First-principles data

TlCaLaCl6 [P-31c, #163]; HSE06; calculated Eg (direct): 5.46 eV; calculated band gap including spin-orbit coupling: 5.08 eV; calculated spin-orbit-corrected direct band-gap energy: 5.08 eV
AuIrSe4 [P2/m, #10]; HSE06; calculated Eg (direct): 1.30 eV; calculated band gap including spin-orbit coupling: 0.67 eV; calculated spin-orbit-corrected direct band-gap energy: 1.31 eV
Li2Pb2CuB4O10 [C2/c, #15]; r2SCAN; calculated Eg (direct): 1.99 eV; calculated band gap including spin-orbit coupling: 1.95 eV
MnSc4Se7 [Cm, #8]; HSE06; calculated Eg (direct): 1.53 eV
RbCeNbO5 [C2/c, #15]; r2SCAN; calculated Eg (direct): 2.29 eV
Pb6O4(BO3)(NO3) [Pmmn, #59]; HSE06; calculated Eg (direct): 3.26 eV; calculated band gap including spin-orbit coupling: 3.20 eV; calculated spin-orbit-corrected direct band-gap energy: 3.28 eV
RbNpS2 [P63/mmc, #194]; r²SCAN+rVV10; calculated Eg (direct): 0.55 eV; calculated band gap including spin-orbit coupling: 0.23 eV
ZnMo2O4 [P-1, #2]; HSE06; calculated Eg (direct): 1.08 eV
double perovskite barium nickel tungstate; GW (G0W0 from r²SCAN); calculated Eg (direct): 4.02 eV; calculated band gap including spin-orbit coupling: 3.96 eV; quasi-particle pole strength at the valence band top: 0.68; QP weight at the CBM: 0.78; vs experiment: band gap 3.2 eV (powder, UV-visible diffuse reflectance)
Pb7Bi4Se13 [C2/m, #12], lattice parameters and atomic positions from r2SCAN+rVV10; PBE0; calculated Eg (direct): 1.52 eV; vs experiment: band gap 0.29 eV (monoclinic)
RbIrF6 [P-1]; HSE06; calculated Eg (direct): 2.01 eV
Lu2CdS4 [Fd-3m]; HSE06; calculated Eg (direct): 2.14 eV; calculated band gap including spin-orbit coupling: 2.10 eV; vs experiment: band gap 2.5 eV (powder, 300 K, optical)
Na2TiSe3 [P21/m, #11]; HSE06; calculated Eg (direct): 1.48 eV; calculated band gap including spin-orbit coupling: 1.33 eV
Cs2Cu3NiF10 [P-1, #2]; HSE06; calculated Eg (direct): 4.38 eV
P [P63/mmc]; HSE06; calculated Eg (direct): 2.48 eV; vs experiment: P (black phosphorus, orthorhombic, Cmce): band gap 0.34 eV (direct, approximate)
Ra2LaRuO6 [Fm-3m, #225]; HSE06; calculated Eg (direct): 2.47 eV